According to AM05, BaSrMgPd (R3m) (remark: without LO-TO splitting) has a maximum zone-center phonon frequency (no LO-TO splitting) of 266 1/cm.

According to r²SCAN+rVV10, rhombohedral TlBiSe$_2$ (R$\bar{3}$m) (remark: without LO-TO splitting) has a maximum zone-center phonon frequency (no LO-TO splitting) of 150 1/cm.

At the MACE-MPA-0 (machine-learned potential) level, CaSnN2 (P4/nmm, no. 129) (remark: without LO-TO splitting) shows a maximum zone-center phonon frequency (no LO-TO splitting) of 610 1/cm.

According to r2SCAN meta-GGA, tetragonal Pt$_8$B$_3$C (P422) (constrained to the Fe$_8$B$_3$C lattice) (remark: without LO-TO splitting) has a maximum zone-center phonon frequency (no LO-TO splitting) of 709 1/cm.

According to GGA-PBEsol, tetragonal BaMg$_2$As$_2$ (I4/mmm) (remark: without LO-TO splitting) has a maximum zone-center phonon frequency (no LO-TO splitting) of 304 1/cm.

According to r2SCAN meta-GGA, tetragonal AlSbO$_4$ (I4$_1$md) (remark: without LO-TO splitting) has a maximum zone-center phonon frequency (no LO-TO splitting) of 828 1/cm.

At the PET-OMat-S+D3(BJ) (machine-learned potential) level, orthorhombic InAsO$_4$ (Cmcm) (remark: without LO-TO splitting) shows a maximum zone-center phonon frequency (no LO-TO splitting) of 860 1/cm.

According to r²SCAN+U+rVV10, triclinic CoTa$_2$F$_{12}$ (P$\bar{1}$) (remark: without LO-TO splitting) has a maximum zone-center phonon frequency (no LO-TO splitting) of 736 1/cm.

At the HSE06 hybrid DFT level, Ru2PtCuAl2 (C2) (remark: without LO-TO splitting) shows a maximum zone-center phonon frequency (no LO-TO splitting) of 343 1/cm.

According to r²SCAN+U, rhombohedral Ba$_4$CaMn$_2$MoO$_{12}$ (R3m) (remark: without LO-TO splitting) has a maximum zone-center phonon frequency (no LO-TO splitting) of 856 1/cm.

At the rVV10 level, trigonal NbMo$_3$S$_4$Se$_2$Te$_2$ (P3m1) (remark: without LO-TO splitting) shows a maximum zone-center phonon frequency (no LO-TO splitting) of 412 1/cm.

According to GGA-PBEsol, hexagonal Mn$_6$ZnGaSn$_4$ (P6/mmm) (remark: without LO-TO splitting) has a maximum zone-center phonon frequency (no LO-TO splitting) of 290 1/cm.

According to r2SCAN meta-GGA, tetragonal PtSO$_4$ (I$\bar{4}$) (remark: without LO-TO splitting) has a maximum zone-center phonon frequency (no LO-TO splitting) of 1037 1/cm.

At the rVV10 level, triclinic C$_{14}$H$_{14}$N$_4$S$_4$ (P$\bar{1}$) (remark: without LO-TO splitting) shows a maximum zone-center phonon frequency (no LO-TO splitting) of 3147 1/cm.

At the rVV10 level, C2N2O6S2 (C2/c) (at 6 GPa) (remark: without LO-TO splitting) shows a maximum zone-center phonon frequency (no LO-TO splitting) of 1651 1/cm.

At the SevenNet-0 (machine-learned potential) level, tetragonal Ba$_2$TlVO$_6$ (I4/m) (constrained to the Ba$_2$TlNbO$_6$ lattice) (remark: without LO-TO splitting) shows a maximum zone-center phonon frequency (no LO-TO splitting) of 672 1/cm.

According to r²SCAN+rVV10, Cu2HgGeTe2Se2 (C2) (remark: without LO-TO splitting) has a maximum zone-center phonon frequency (no LO-TO splitting) of 252 1/cm.

According to r²SCAN+U, rhombohedral FeVF$_6$ (R$\bar{3}$) (remark: without LO-TO splitting) has a maximum zone-center phonon frequency (no LO-TO splitting) of 601 1/cm.

At the r2SCAN meta-GGA level, monoclinic CuCoOS (P2$_1$/m) (remark: has imaginary modes; without LO-TO splitting) shows a maximum zone-center phonon frequency (no LO-TO splitting) of 686 1/cm.

At the r2SCAN meta-GGA level, tetragonal TaIr$_2$Cu (I4/mmm) (+1.6% biaxial strain parallel to (001), zero out-of-plane strain) (remark: without LO-TO splitting) shows a maximum zone-center phonon frequency (no LO-TO splitting) of 190 1/cm.

At the r2SCAN meta-GGA level, NZP-type TlZr$_2$(PO$_4$)$_3$ (remark: without LO-TO splitting) shows a maximum zone-center phonon frequency (no LO-TO splitting) of 1215 1/cm.

At the r2SCAN meta-GGA level, monoclinic Mg$_3$SeS$_2$ (Cc) (remark: without LO-TO splitting) shows a maximum zone-center phonon frequency (no LO-TO splitting) of 342 1/cm.

At the r²SCAN+rVV10 level, monoclinic Sb$_2$Te$_3$ (C2/m) (remark: without LO-TO splitting) shows a maximum zone-center phonon frequency (no LO-TO splitting) of 172 1/cm. In the lab, Sb2Te3 (rhombohedral, R-3m) shows a highest zone-centre phonon of 165 cm⁻¹ (Raman spectroscopy).

At the r2SCAN meta-GGA level, cubic Ca$_6$PtO$_8$ (Fm$\bar{3}$m) (remark: without LO-TO splitting) shows a maximum zone-center phonon frequency (no LO-TO splitting) of 527 1/cm.